First-principles data

According to LDA, hexagonal SnReSe₄ (space group No. 187) (shear strain of +3.6% between the [112̄0] and [11̄00] directions) has a density of electronic states g(E) within roughly 0.2 eV on either side of the Fermi level of 0.568 states/eV per atom.
At the r2SCAN level, orthorhombic CsCo₂S₃ (space group No. 63) shows a mass density of 3.78 g/cm³, an energy relative to the most stable decomposition products of 28 meV per atom, a cohesive energy per atom of 3.90 eV atom⁻¹ and a N(EF) of 0.20 per eV per atom.
According to r2SCAN+rVV10, tetragonal NiHf₂Te₂ (space group No. 139) has a largest local moment of 0.56 μ_B, a net magnetization of 0.00 T, a magnitude of the spin polarization at the Fermi level of 0.0 % and a min(E_non-FM) − EFM of -5 meV per magnetic atom.
According to PBE0@PBE, 2H-SnS₂ (space group No. 164) (+0.5% isotropic strain within the (0001) plane) has a computed min. direct gap of 3.112 eV. Experiment gives unstrained SnS2 (P-3m1) a smallest direct gap of 2.88 eV (optical measurement).
At the HSEsol level, cubic K₂GeBr₆ (space group No. 225) shows an E_f of -1.17 eV atom⁻¹.
At the PBE level, Mg5Ni3Sb (space group C222) shows a mass density of 4.28 g/cm³, an energy relative to the most stable decomposition products of 54 meV per atom, a cohesive energy per atom of 2.91 eV atom⁻¹ and a N(EF) of 0.53 per eV per atom.
According to r2SCAN, Mo6Mn6P7 (space group P-6) has a mass density of 7.14 g/cm³, an energy relative to the most stable decomposition products of 1 meV per atom, a cohesive energy per atom of 4.61 eV atom⁻¹ and a N(EF) of 0.42 per eV per atom.
According to PBEsol, argutite (GeO₂) (+3% isotropic strain within the (100) plane) has an atomic volume of 9.7 Å³/atom. Experiment gives unstrained GeO2 (P42/mnm) a volume of 9.23 Å³/atom (diffraction).